{"compound": "InPd3", "space_group": "Pm-3m", "method": "SG4", "density of states within about 0.2 eV of the Fermi level [states/eV per atom]": 0.832, "mean Fermi velocity [10⁵ m/s]": 3.499}
{"compound": "KIn3As2Se2", "space_group": "P-4m2", "method": "DFT (LDA)", "remark": "doubtful: the gap is so narrow that the bands may be inverted", "mean electron effective mass [m_e]": 0.05}
{"compound": "BaAgSb(10-10) deposited on YPtSb(100)", "method": "r²SCAN+rVV10 with HSE06 band edges", "valence offset (film less substrate) [eV]": 0.24, "conduction offset (film less substrate) [eV]": -0.05}
{"compound": "Cu4RbS3", "space_group": "P4/mmm", "method": "DFT-r2SCAN", "nearest neighbours (Cu–S) [Å]": 2.30, "nearest neighbours (Rb–S) [Å]": 3.44}
{"compound": "CrCeGe3", "space_group": "P63/mmc", "method": "r²SCAN+DMFT at 600 K with a fixed double counting and no 4f levels on trivalent Ce", "magnetic ions' share of the states at the poorer edge of the gap by DMFT, taken as 0 if there is no gap or a wide band sets it [%]": 0.00, "mean lasting moment of the Cr atoms by DMFT [μB]": 1.88}
{"compound": "ZnB2O4", "space_group": "I-4", "method": "r²SCAN+rVV10", "remark": "no self-trapped carrier was found", "electron self-trapping energy [eV]": 0.00}
{"compound": "amorphous Hf55Ba39La6 oxide", "method": "r²SCAN with HSE06's shift", "remark": "a learned potential made the glass", "calculated Tauc gap [eV]": 5.383, "refractive index at 633 nm": 1.938}
{"compound": "MoAcO4", "space_group": "I41/a", "method": "r²SCAN+U", "electrons per atom (filled shells, Ac 6d)": 1.0, "band centre from the valence band top (filled shells, Ac 6d) [eV]": -4.97, "electrons per atom (filled shells, Ac 5f)": 0.4, "band centre from the valence band top (filled shells, Ac 5f) [eV]": -4.35, "electrons per atom (filled shells, Mo 4d)": 3.6, "band centre from the valence band top (filled shells, Mo 4d) [eV]": -5.33}
{"compound": "SrMgSbF", "space_group": "P4/nmm", "system": "F on Sb's site, in the growth that favours it most", "method": "r²SCAN with HSE06 band edges", "formation energy with Fermi level at valence band top (charge +1) [eV]": 0.83, "formation energy with Fermi level at valence band top (charge 0) [eV]": 1.74, "formation energy with Fermi level at valence band top (charge -1) [eV]": 3.55, "formation energy with Fermi level at valence band top (charge -2) [eV]": 5.89}
{"compound": "Fe2ICl6", "space_group": "C2/c", "method": "r²SCAN+U+rVV10", "states at Fermi level with spin-orbit coupling [per eV per atom]": 0.14}
{"compound": "FeZnGe2O6", "space_group": "P21/c", "method": "r²SCAN+U", "hole mass (along c) [m_e]": 33}
{"compound": "RuSbTe", "space_group": "Pmn21", "method": "DFT-r2SCAN", "formation energy [eV/atom]": -0.28}
{"compound": "AgAu4", "space_group": "I4/mmm", "system": "neutral silver antisite on the gold site (next to 4 Ag and 8 Au), 25-atom cell, Ag-rich", "method": "DFT-PBEsol", "formation energy [eV]": -0.09}
{"compound": "orthorhombic As", "system": "p-type carriers", "method": "r²SCAN + spin-orbit coupling", "remark": "The undoped crystal's own electrons and holes change the coefficient by 10 μV/K or more up to 10¹⁹ per cm³ at 300 K, up to 10¹⁹ at 600 K and up to 10²⁰ at 900 K, and the second set's often at heavier doping and lower temperature too. Those values, of which some even have their sign reversed, hang on the gap, and on giving electrons and holes the same relaxation time. r2SCAN usually makes a gap too narrow. HSE06 gives these bands a gap of 0.28 eV", "highest power factor over relaxation time (300 K) [×10¹⁰ W/(m K² s)]": 12, "highest power factor over relaxation time (600 K) [×10¹⁰ W/(m K² s)]": 34, "highest power factor over relaxation time (900 K) [×10¹⁰ W/(m K² s)]": 57}
{"compound": "CrSbO2F6", "space_group": "P-1", "method": "r²SCAN+U+rVV10 shifted to the HSE06 gap", "onset of direct absorption at 1 per μm [eV]": 2.82, "calculated onset above band gap [eV]": 0.01, "onset of direct absorption at 10 per μm [eV]": 4.15, "direct absorption at 589 nm [per μm]": 0.00, "efficiency of an ideal solar cell 0.5 μm thick by direct absorption [%]": 2.9}
{"compound": "WCaF6", "space_group": "R-3", "method": "r²SCAN+U", "net magnetic moment [μB/atom]": 0.25}
{"compound": "ordered CaIn0.2Ga0.8", "space_group": "P4/mmm", "method": "DFT-r2SCAN", "states at the Fermi level [per eV per atom]": 0.43}
{"compound": "ZnIr2S4", "space_group": "Fd-3m", "method": "DFT-r2SCAN", "static dielectric constant": 11.7}
{"compound": "MgSc4Sb5", "space_group": "Immm", "method": "r²SCAN+rVV10", "interband ε2 (0.5 eV)": 29, "interband ε2 (0.75 eV)": 15, "interband ε2 (1 eV)": 12, "interband ε2 (1.25 eV)": 15, "interband ε2 (1.5 eV)": 17, "interband ε2 (2 eV)": 15}
{"compound": "InSc3O", "space_group": "Pm-3m", "system": "neutral vacancy on the oxygen sublattice, 35-atom cell, from the pure elements", "method": "OFR2", "remark": "doubtful: it includes the strain energy of another functional's geometry", "formation energy [eV]": 6.50}
{"compound": "GeSnSe (Ge fraction 0.25)", "space_group": "Pnma", "system": "disordered solid solution", "method": "DFT-HSE06", "calculated band gap with spin-orbit coupling [eV]": 1.10, "calculated least direct gap [eV]": 1.48, "calculated gap bowing [eV]": 0.16}
{"compound": "Zn3Hf2", "space_group": "I4/mmm", "method": "DFT-r2SCAN", "formation energy [eV/atom]": -0.18}
{"compound": "GeO2", "space_group": "C2/m", "method": "DFT-HSE06", "calculated least direct gap [eV]": 3.79, "measured": "GeO2 (rutile, P42/mnm): band gap = 4.68 eV (10 K, optical absorption)"}
{"compound": "VHf3N4", "space_group": "Pmm2", "method": "DFT-r2SCAN", "density of states within about 0.2 eV of the Fermi level [states/eV per atom]": 0.452}